Simulation summary

compound; symmetry; system; method; remark; result; experiment
orthorhombic MoMn3; Immm; -2.4% biaxial (001) strain at constant perpendicular cell length; WC; -; net magnetic moment 0.8 μB/atom; -
6H-SiC(0001) contacted by ruthenium; -; -; r2SCAN with HSE06 band edges; this method failed its lab check; "electron barrier 1.68 eV; hole barrier 1.23 eV"; -
tetragonal Ni2CuW; I-4m2; -; DFT-HSE06; -; lowest optical phonon at the zone centre (negative if imaginary) 168.4 cm⁻¹; -
LiAg2CeCl8; P2/m; -; r2SCAN+rVV10 shifted to the HSE06 gap; -; "computed onset above band gap 0.07 eV; onset of direct absorption at 10 per μm 0.35 eV; direct absorption at 589 nm 24 per μm; efficiency of an ideal solar cell 0.5 μm thick by direct absorption 3.2 %"; -
hexagonal Al2BaO4; P6_3; -; DFT-r2SCAN; -; net magnetic moment 0.0 μB/atom; -
ramsdellite TiO2; -; -2.4% [001] uniaxial strain; GFN1-xTB (tight binding); -; volume 10 Å³/atom; unstrained TiO2 (Pnma): volume 11.43 Å³/atom (diffraction)
monoclinic ZrNpLa2N4; P2/m; -; DFT-r2SCAN; -; sizes of spin moments (with spin-orbit coupling, Np) 2.46 μB; -
monoclinic CdAg2SiTe2Se2; C2; Al at the Si position; r2SCAN+rVV10 with HSE06 band edges; -; "unpaired electrons (charge 0) 1; unpaired electrons (charge -1) 0.00"; -
tetragonal ZrSc4; I4/m; -; DFT-r2SCAN; -; electrons outside the atoms per formula unit 0.04; -
tetragonal In2Ba2O5; I-42m; -; DFT-r2SCAN; -; "largest shear thickness coupling k2 13.8 %; largest clamped film e31f 1.17 C/m²; largest harvesting figure 8.8 GPa"; -
ZrTe2; P63mc; -; r2SCAN+rVV10; -; "shear modulus 15.5 GPa; Young's modulus 38.8 GPa; Poisson ratio 0.25; density 6.06 g/cm³; hydrostatic bulk modulus 24.2 GPa; universal anisotropy index 2.2"; ZrTe2 (P-3m1): density 6.38 g/cm³
tetragonal ditungsten boride (001) grown on fluorite calcium fluoride (110); -; -; r2SCAN+rVV10; this method failed a lab check: work of separation; work of separation 0.73 J/m²; -
trigonal SrBaSiO4; P3; -; DFT-r2SCAN; -; volume 16 Å³/atom; -
orthorhombic Al2SrSiO3N2; P2_12_12_1; -; r2SCANh; -; "computed least direct gap 5.24 eV; density 3.65 g/cm³; energy above competing phases 3 meV/atom"; density 3.701 g/cm³ (orthorhombic, calculated from lattice parameters)
monoclinic W2ZrTaC4; P2/m; -; DFT-r2SCAN; -; "density of states within about 0.2 eV of the Fermi level 0.320 states/eV per atom; shear modulus (Hill average) 215.6 GPa; Young's modulus (Hill average) 531.6 GPa; Poisson's ratio (Hill average) 0.233; longitudinal speed of sound in a polycrystal 6.936 km/s; transverse speed of sound in a polycrystal 4.091 km/s"; -
tetragonal AlPt2Ti2Sb; I-42d; (101)-oriented surface, top layer half a plane of Pt, then TiSb, from the bulk band edges; DFT-r2SCAN; -; surface electron affinity 3.6 eV; -